First-principles data

With DFT (r2SCAN), we obtain for tetragonal Au1 O1 Rb1 (I4/mmm) (remark: without LO-TO splitting) a highest zone-center phonon of 550 cm⁻¹.
With r²SCAN+rVV10, we obtain for tetragonal strontium hydride iodide (SrHI) (P4/nmm) (remark: without LO-TO splitting) a highest zone-center phonon of 909 cm⁻¹.
With MEAM (force field), we obtain for L12 TiPd$_{3}$ (+1.2% equibiaxial strain in (111)) (remark: without LO-TO splitting) a highest zone-center phonon of 263 cm⁻¹.
Calculations on orthorhombic germanium disulfide (GeS$_{2}$) (Ibam) (in the SiS$_{2}$ lattice) with r²SCAN+D3(BJ) (remark: without LO-TO splitting) yield a highest zone-center phonon of 474 cm⁻¹.
Calculations on monoclinic germanium dioxide (GeO$_{2}$) (Cc) with DFT (r2SCAN) (remark: without LO-TO splitting) yield a highest zone-center phonon of 1009 cm⁻¹. When GeO2 (rutile, P42/mnm) is measured, the highest zone-centre phonon is 870 cm⁻¹ (single crystal, B2g, Raman).
With r²SCAN+U, we obtain for Rb2Co(H2P2O7)2·2H2O (P-1) (remark: without LO-TO splitting) a highest zone-center phonon of 3445 cm⁻¹.
Calculations on La2LuScO6 (P-6m2) with SevenNet-0 (machine-learned potential) (remark: without LO-TO splitting) yield a highest zone-center phonon of 645 cm⁻¹.
Calculations on ZrS3 (P21/m) with GFN1-xTB (tight binding) (remark: doubtful: it relaxed to a cell whose proportions differ from the given one's by over 8%; without LO-TO splitting) yield a highest zone-center phonon of 478 cm⁻¹. Experimentally, it has a highest zone-centre phonon of 530 cm⁻¹ (ZrSe3 type, Ag mode, S-S pair stretch, Raman).
With SevenNet-0 (machine-learned potential), we obtain for trigonal Ba1 Ni1 O2 (P3$_{1}$21) (remark: without LO-TO splitting) a highest zone-center phonon of 507 cm⁻¹.
With SevenNet-0 (machine-learned potential), we obtain for hexagonal C1 Ti1 Zr2 (P$\bar{6}$m2) (remark: without LO-TO splitting) a highest zone-center phonon of 526 cm⁻¹.
With DFT (PBEsol), we obtain for tetragonal silver gallium sulfide (-3% equibiaxial strain in (001)) (remark: without LO-TO splitting) a highest zone-center phonon of 362 cm⁻¹. In the lab, unstrained AgGaS2 (I-42d) shows a highest zone-centre phonon of 368.3 cm⁻¹ (E(TO) mode).
With r²SCAN+D3(BJ), we obtain for triclinic C$_{20}$H$_{14}$F$_{4}$O$_{4}$ (P$\bar{1}$) (2 GPa) (remark: without LO-TO splitting) a highest zone-center phonon of 3276 cm⁻¹.
With HISS, we obtain for Al4AsTe3 (I4/mmm) (remark: without LO-TO splitting) a highest zone-center phonon of 222 cm⁻¹.
Calculations on hexagonal Au1 Na5 P2 (P6$_{3}$/mmc) with DFT (r2SCAN) (remark: has imaginary modes; without LO-TO splitting) yield a highest zone-center phonon of 353 cm⁻¹.
With DFT (PBEsol), we obtain for rhombohedral Hg7 Se6 Te1 (R3m) (1 GPa) (remark: without LO-TO splitting) a highest zone-center phonon of 181 cm⁻¹.
With DFT (PBEsol), we obtain for triclinic Cu2 Mo2 O7 (P$\bar{1}$) (remark: without LO-TO splitting) a highest zone-center phonon of 924 cm⁻¹.
With r²SCAN+rVV10, we obtain for rock-salt YSb (Fm-3m) (remark: without LO-TO splitting) a highest zone-center phonon of 164 cm⁻¹.
With DFT (PBEsol), we obtain for rhombohedral Cd4 Pb1 Te5 (R3m) (remark: without LO-TO splitting) a highest zone-center phonon of 154 cm⁻¹.
With DFT-LDA, we obtain for tetragonal Co1 Si1 Ti1 (P4/nmm) (5 GPa) (remark: without LO-TO splitting) a highest zone-center phonon of 453 cm⁻¹.
Calculations on monoclinic In3 S2 Se2 (C2/m) (-4.5% equibiaxial strain in (001)) with PET-OMat-S (machine-learned potential) (remark: without LO-TO splitting) yield a highest zone-center phonon of 249 cm⁻¹.
With Stillinger-Weber (force field), we obtain for Cd3STe2 (Imm2) (-3% biaxial strain in the (001) plane, other dimensions held) (remark: without LO-TO splitting) a highest zone-center phonon of 366 cm⁻¹.
Calculations on tetragonal magnesium tin nitride (MgSnN$_{2}$) (I$\bar{4}$2d) with PET-OMAD-S (machine-learned potential) (remark: without LO-TO splitting) yield a highest zone-center phonon of 631 cm⁻¹.
Calculations on tetragonal Ba4 Ge3 O10 (I4/mmm) (+0.75% strain applied along the [110] axis) with rigid-ion Morse (force field) (remark: without LO-TO splitting) yield a highest zone-center phonon of 715 cm⁻¹.
Calculations on tetragonal Nb2 V1 Zn1 (P4/mmm) with DFT (r2SCAN) (remark: without LO-TO splitting) yield a highest zone-center phonon of 264 cm⁻¹.